Simulation summary

crystal	space group	case	theory	remark	volume [Å³ per atom]	lab value
Ca2LaNi	P4mm	-	GGA-PBEsol	-	29.4	-
Co₆Sc₄TaTi	I4/mmm	-	SevenNet-0 (machine-learned potential)	-	14.8	-
CHN₅O₃	Cc	-1.6% uniaxial strain along [001]	HSE06+D3	-	11.3	unstrained CHN5O3 (Cc): volume 11.22 Å³/atom (173 K, diffraction)
Ga4NbO8	C2/m	-	r²SCAN	-	11.5	-
Ba3SrMg2Te2O12	R3m	-	r²SCAN	-	13.2	-
Au₃Ti	Fmmm	-	GGA-PBEsol	-	16.6	-
HfZn₇	Fm3̄m	-	rMS-RPBEl	-	15.8	-
InGeP	P3m1	-	GGA-PBEsol	-	20.5	-
BrCl₃Na₄	Pm3̄m	-	GGA-PBEsol	-	23.2	-
Cu3AlTe2I2	P-4m2	-	r²SCAN	-	27.4	-
Ag₁₅Mg₂Sr₂	R3̄m	-	r²SCAN	-	20.3	-
CaCo₂In₅	Immm	-	r²SCAN	-	21.8	-
AgFSeSn	P4/nmm	-	GGA-PBEsol	-	18.8	-
HgInPTe	R3m	+3% biaxial strain in the (10-10) plane	r²SCAN	-	31.1	-
Cr₂Ga	I4/mmm	-	GGA-PBEsol	-	12.1	-
CrFe₃Li₄O₈	P2/m	-0.8% biaxial strain in the (001) plane	rigid-ion Morse (force field)	-	8.5	-
GeSn2	P3m1	-	PET-OMat-S (machine-learned potential)	-	32.5	-
AlCLaTi₂	P4/mmm	-	HSE	-	18.7	-
Ag₂Sr₃Zn₄	C2/m	-	r²SCAN	-	25.7	-
(SCl3)(ICl4)	P21/c	-	HSE06+D3	-	27.6	-
SrVₓNb₁₋ₓO₃ (x = 0.75)	Pm3̄m	statistically disordered mixed crystal	r2SCAN+U	-	12.0	-
BaMgO₈Si₂Sr₂	P3̄m1	-	r2SCAN+rVV10	-	13.0	-
β-brass (CuZn)	Pm3̄m	-	r2SCAN, at 300 K with vibrations	-	12.7	volume 12.77 Å³/atom (diffraction)
BaLa₂O₂	I4/mmm	-	WC	doubtful: it relaxed to a cell whose proportions differ from the given one's by over 8%	31.1	-